Calculated properties

Mo2C in No. 162; linear response in r²SCAN; r2SCAN electron-phonon coupling strength: 1.03 [lab value: Mo2C (Pbcn): electron–phonon coupling constant 0.51 (polycrystal, by McMillan's formula, inverted McMillan formula)]
Pd3Se4 in C2/m; linear response in r²SCAN; r2SCAN electron-phonon coupling strength: 0.48